Calculated properties

AgGaSe$_{2}$ in P$\bar{4}$m2
functional: hybrid DFT (HSE06)
theoretical bandgap energy: 0.9 eV
experimental value: AgGaSe2 (I-42d): band gap = 1.8 eV (powder, optical band gap)

Na$_{5}$InS$_{4}$ in P2$_{1}$/m
functional: DFT (r2SCAN)
specific isochoric heat capacity c$_{v}$ at T = 298 K: 0.652 J/g·K

La$_{4}$Au in I4/m
functional: DFT (r2SCAN)
reflectance at a wavelength of 450 nm: 64 %
reflectance at a wavelength of 550 nm: 66 %
reflectance at a wavelength of 633 nm: 67 %
reflectance at a wavelength of 650 nm: 67 %

Li$_{2}$HgCdF$_{6}$ in Cm
functional: DFT (r2SCAN)
ΔE$_{f}$: -2.5 eV/atom